Calculated properties

crystal & space group & system & functional & remark & result & measured \\
\hline
trigonal ordered Mg$_{0.5}$Cd$_{0.5}$S & No. 156 & hole transport & HSE06 + SOC & - & Seebeck coefficient at 600 K (doping 1e+18 per cm³) 687 μV/K; Seebeck coefficient at 600 K (doping 1e+19 per cm³) 489 μV/K; Seebeck coefficient at 600 K (doping 1e+20 per cm³) 294 μV/K; Seebeck coefficient at 600 K (doping 1e+21 per cm³) 120 μV/K & - \\
MgCr2(PO4)2 & P-1 & - & r2SCAN+U & - & energy above hull 81 meV/atom; density 3.51 g/cm³ & - \\
tetragonal silver gallium aluminum telluride (Ag$_{2}$GaAlTe$_{4}$) & No. 82 & substitutional Si on the Al site ($\mathrm{Si_{Al}}$) & r2SCAN+rVV10 with HSE06 band edges & further charges may be stable & transition level above valence band (+1/-1) 1.22 eV; transition level below conduction band (+1/-1) 0.42 eV & - \\
monoclinic Sn$_{3}$AsSCl & No. 11 & - & r2SCAN+rVV10 & - & reflectance (450 nm) 50 %; reflectance (550 nm) 51 %; reflectance (633 nm) 50 %; reflectance (650 nm) 50 % & - \\
orthorhombic barium gold germanide (BaAu$_{7}$Ge$_{2}$) & No. 65 & - & DFT-r2SCAN & - & theoretical band gap with spin-orbit coupling 0.00 eV & - \\
YSc4Pd5 & P4/mmm & - & DFT-r2SCAN & - & states at the Fermi level per eV per atom of its element (Y 4d) 0.60; states at the Fermi level per eV per atom of its element (Sc 3d) 0.61; states at the Fermi level per eV per atom of its element (Pd 4d) 0.14 & - \\
monoclinic titanium rhodium iridium arsenide (Ti$_{2}$RhIrAs$_{2}$) & No. 6 & substitutional O on the As site ($\mathrm{O_{As}}$), 1a (0.37, 0, 0.12) & r2SCAN with HSE06 band edges & further charges may be stable & unpaired electrons (charge 0) 1; unpaired electrons (charge -1) 0.00; unpaired electrons (charge -2) 1 & - \\
monoclinic ZnCu$_{2}$GeSe$_{2}$S$_{2}$ & No. 5 & - & SevenNet-l3i5 (machine-learned potential) & - & volume 20.7 Å³ per atom & - \\
orthorhombic potassium barium vanadium oxide (KBaVO$_{4}$) & No. 62 & - & r2SCAN+rVV10 & - & energy of formation -2.92 eV per atom & - \\
Au4AlSn & C2/m & - & DFT-r2SCAN & - & interband ε2 (0.5 eV) 92; interband ε2 (0.75 eV) 66; interband ε2 (1 eV) 61; interband ε2 (1.25 eV) 43; interband ε2 (1.5 eV) 28; interband ε2 (2 eV) 19 & - \\
rhombohedral elemental gadolinium (Gd) & No. 166 & - & DFT-r2SCAN & - & colour CIELAB (L*) 76; colour CIELAB (a*) -1; colour CIELAB (b*) 0.00; colour CIELAB (C*) 1 & - \\
Ba5P2 & C2/c & - & r2SCAN+rVV10 & - & energy of formation -0.87 eV per atom & - \\
tetragonal potassium indium telluride (KInTe$_{2}$) & No. 140 & - & DD-RSH-CAM with spin-orbit coupling & - & theoretical excess of the least direct gap over the band gap by DD-RSH-CAM 0.37 eV & - \\
T-yttrium orthotantalate & - & hole transport & HSE06 + SOC & - & Seebeck coefficient at 300 K (doping 1e+18 per cm³) 726 μV/K; Seebeck coefficient at 300 K (doping 1e+19 per cm³) 528 μV/K; Seebeck coefficient at 300 K (doping 1e+20 per cm³) 332 μV/K; Seebeck coefficient at 300 K (doping 1e+21 per cm³) 154 μV/K & - \\
tetragonal ScTiPd$_{6}$ intermetallic & No. 123 & (001) in-plane biaxial strain of +2% & DFT-PBEsol & - & energy relative to the unstrained cell 6.839 meV/atom; mean in-plane stress, positive in tension 3.997 GPa & - \\
rhombohedral terbium dysprosium nitride (Tb$_{5}$Dy$_{3}$N$_{8}$) & No. 166 & - & DFT-r2SCAN & - & mean electron mass 0.17 electron masses & - \\
SnBi3 & R-3m & - & r2SCAN+rVV10 & - & width of hyperbolic range 0.00 eV; mean interband ε2 from 800 to 2500 nm 73 & - \\
tetragonal barium hafnium nitride (BaHfN$_{2}$) & No. 129 & electron carriers & r2SCAN + SOC & - & Seebeck coefficient at 600 K (doping 1e+18 per cm³) -527 μV/K; Seebeck coefficient at 600 K (doping 1e+19 per cm³) -329 μV/K; Seebeck coefficient at 600 K (doping 1e+20 per cm³) -143 μV/K; Seebeck coefficient at 600 K (doping 1e+21 per cm³) -58 μV/K & - \\
orthorhombic vanadia & No. 59 & at a temperature of 600 K & r2SCAN+rVV10 & - & frequency below which heat is carried (50%) 99 cm-1; frequency below which heat is carried (90%) 611 cm-1 & - \\
monoclinic sodium zinc orthosilicate (Na$_{2}$ZnSiO$_{4}$) & No. 7 & - & DFT-r2SCAN & - & largest Pockels coefficient 0.95 pm/V; largest n3r 4.06 pm/V; largest n3r over the permittivity along the field 0.68 pm/V & - \\
rhombohedral strontium magnesium palladium oxide (Sr$_{3}$MgPdO$_{6}$) & No. 167 & - & DFT-r2SCAN & - & mean longitudinal polar phonon 54 meV & - \\
rhombohedral Sc$_{3}$Fe$_{2}$Co$_{6}$Ni intermetallic & No. 166 & - & DFT-PBEsol & - & net moment 0.82 μB per atom & - \\
cubic aluminium nitride (AlN) & No. 216 & (001) in-plane biaxial strain of +1.5% & DFT-PBEsol & without LO-TO splitting & top optical phonon 644 cm⁻¹ & AlN (F-43m): highest zone-centre phonon 646 cm⁻¹ (film, infrared spectroscopic ellipsometry) \\
Sr24Hf5WO36 & P-3 & - & r2SCAN0 & - & volume 15.4 Å³ per atom & - \\